Calculated properties

BaMnO3 in P63mc
functional: LAK
remark: without LO-TO splitting
top zone-centre optical mode: 666 cm^-1
expt.: highest zone-centre phonon 660 cm⁻¹ (single crystal, 295 K, Raman)

Al2S4Sr in I422
functional: PET-OMat-S (machine-learned potential)
remark: without LO-TO splitting
top zone-centre optical mode: 498 cm^-1

BiCsF6Rb2 in R3, -0.5% biaxial strain in the (0001) plane
functional: PBEsol
remark: without LO-TO splitting
top zone-centre optical mode: 417 cm^-1

LiPbSb in F-43m
functional: PBEsol
remark: without LO-TO splitting
top zone-centre optical mode: 183 cm^-1

Ba6Cd2In3Na in Immm, -1% biaxial strain in the (010) plane
functional: PBEsol
remark: without LO-TO splitting
top zone-centre optical mode: 131 cm^-1

Fe5Al8 in I-43m
functional: r²SCAN
remark: without LO-TO splitting
top zone-centre optical mode: 428 cm^-1

BiCuIn in P63mc
functional: HSE06
remark: without LO-TO splitting
top zone-centre optical mode: 139 cm^-1

HgMg2Se4Zn in P-4m2
functional: PBEsol
remark: without LO-TO splitting
top zone-centre optical mode: 322 cm^-1

BrHHfTe in R3m
functional: MACE-MPA-0+D3(BJ) (machine-learned potential)
remark: without LO-TO splitting
top zone-centre optical mode: 1055 cm^-1

spinel GeNi2O4, at 16 GPa
functional: HSE06
remark: without LO-TO splitting
top zone-centre optical mode: 840 cm^-1

MgPb2S4Zn in Pm
functional: PET-MAD-S 1.6 (machine-learned potential)
remark: without LO-TO splitting
top zone-centre optical mode: 360 cm^-1

Br3Re in R-3m
functional: r2SCAN+rVV10
remark: without LO-TO splitting
top zone-centre optical mode: 277 cm^-1